Simulation summary

Ti4CuZn [No. 123]; DFT-r2SCAN; average QTAIM atomic volume of Ti: 13.4 Å3; average QTAIM atomic volume of Cu: 18.3 Å3; average QTAIM atomic volume of Zn: 19.3 Å3
LaFe6Ga6 [No. 71]; DFT-r2SCAN; logarithmic volume derivative of the magnetic moment: 1.47; bulk modulus (K): 95.6 GPa
Zr2Ni2In [P42/mnm]; DFT-r2SCAN; zirconium 4d occupation number per atom: 3.1; centre of gravity of the occupied Zr 4d states with respect to the Fermi energy: -2.29 eV; nickel 3d occupation number per atom: 8.8; centre of gravity of the occupied Ni 3d states with respect to the Fermi energy: -2.17 eV; indium 5s occupation number per atom: 1.1; centre of gravity of the occupied In 5s states with respect to the Fermi energy: -6.32 eV
HgZnTe2 [No. 31], hole-type charge carriers; HSE06 with spin–orbit coupling; maximum power factor per unit relaxation time (PF/τ) for Seebeck magnitudes ≥ 100 μV/K at 300 K: 4.9 ×10¹⁰ W/(m K² s)
Cu6MnTaSe8 [No. 216]; r²SCAN with spin–orbit coupling; copper orbital moment m_orb for S ∥ c: 0.007 μ_B; orbital contribution to the Cu magnetic moment with spins oriented along the a axis: 0.007 μ_B
Mn3Sn(PO4)6 [No. 1]; r²SCAN+U; largest sphere-integrated spin magnetisation: 2.56 μ_B
Hg2InF8 [No. 12]; r²SCAN+rVV10; energy above hull (E_hull): 76 meV per atom; E_coh: 2.91 eV per atom; ρ_calc: 6.84 g/cm³; formation enthalpy with spin-orbit coupling: -1.886 eV per atom
In6Ga2TeSe7, Hg replacing In (site 3 of 6) in a sheet, site fraction 1/12; DFT-PBEsol; CBM depth below vacuum: 5.53 eV
BaBiO(BO3) [C2/m], at 300 K; DFT-r2SCAN; wavenumber below which modes carry 50% of the heat in a polycrystal with 100 nm grains: 49 1/cm; wavenumber below which modes carry 90% of the heat in a polycrystal with 100 nm grains: 234 1/cm
dicobalt boride [No. 140], P = 8 GPa; DFT-PBEsol; N(E) within ~0.2 eV of E_F: 1.039 states/eV per atom; spin polarization near E_F: -47.96 %; largest on-site spin moment: 0.882 μ_B; vs expt.: Co2B (tetragonal I4/mcm) at ambient pressure: ordered moment = 0.76 μB (for Co, magnetization)
CdTe(110)/SrF2(110); r²SCAN+rVV10; ideal work of separation: 0.228 J/m^2; shortest interatomic distance across the interface: 2.22 Å; potential step due to the interface dipole: 1.03 eV
YScPd2 [No. 123]; DFT-r2SCAN; average imaginary part of the interband relative permittivity (800–2500 nm): 10
Na4Cr3UO14 [No. 2]; DFT-r2SCAN; average partial charge on sodium by Bader partitioning: 0.91 e; average partial charge on chromium by Bader partitioning: 2.20 e; average partial charge on uranium by Bader partitioning: 3.09 e; average partial charge on oxygen by Bader partitioning: -0.95 e
SrCaMgP2 [No. 36]; r²SCAN+rVV10 and r²SCAN; Fröhlich α (electrons): 0.954; binding energy of the electron polaron: 34 meV; electron-polaron mass m_pol: 0.45 m0; Fröhlich coupling constant α for holes: 1.14; hole polaron stabilization energy: 42 meV; polaron mass for holes: 0.70 m0
La8Sn3Bi3 [No. 5]; r²SCAN+rVV10; shear modulus: 26.7 GPa; Young's modulus (Y): 68.5 GPa; Poisson's ratio: 0.28; ρ_calc: 7.35 g/cm³; bulk modulus (K): 52.3 GPa; universal elastic anisotropy (A_U): 0.18
trigonal Se [P3121]; r²SCAN+rVV10; mean atomic volume: 26.9 Å3/atom; vs expt.: volume = 27.10 Å³/atom (diffraction)